Simulation summary

Within r2SCAN, Zr2RuZn (space group P4/mmm) is found to have a K0 of 146 GPa.

Within r²SCAN+rVV10, Sr3Ca5Te8 (space group R-3m) is found to have a K0 of 40 GPa.

europium dicarbide (space group C2/c) was studied in r2SCAN, where its K0 equals 52 GPa.

Hf5Si4 (space group P41212) was studied in r2SCAN, where its K0 equals 153 GPa.

Within r2SCAN, Cu3Mg2SbO6 (space group R-3c) is found to have a K0 of 131 GPa.

Within r2SCAN, Ca3Ni4Al2 (space group C2/m) is found to have a K0 of 69 GPa.

AsPO4 (space group Pnma) was studied in r²SCAN+rVV10, where its K0 equals 44 GPa.

Cd3BeS4 (space group Pmn21) was studied in r²SCAN+rVV10, where its K0 equals 70 GPa.

Within r2SCAN, SrMn4O8 (space group P21/c) is found to have a K0 of 89 GPa.

YMgPt2Si2 (space group P-3m1) was studied in r2SCAN, where its K0 equals 134 GPa.

Ba2SnTe3 (space group P-3m1) was studied in r2SCAN, where its K0 equals 34 GPa.

thorium diarsenide (space group Pnma) was studied in r2SCAN, where its K0 equals 95 GPa.

Within r2SCAN, Lu2Pd2Pb (space group P4/mbm) is found to have a K0 of 96 GPa.

Within PET-OMat-S (machine-learned potential), Ba4Mg2AgAuSn4 (space group Imm2) is found to have a K0 of 30 GPa.

TiTa3Nb2N6 (space group R32) was studied in PET-OMat-S (machine-learned potential), where its K0 equals 322 GPa.

Measurements on C2N2 (Pnnm) find a bulk modulus of 365 GPa (single crystal, single-crystal XRD on decompression). dicyanogen (space group Pbca) was studied in r2SCAN, where its K0 equals 5 GPa.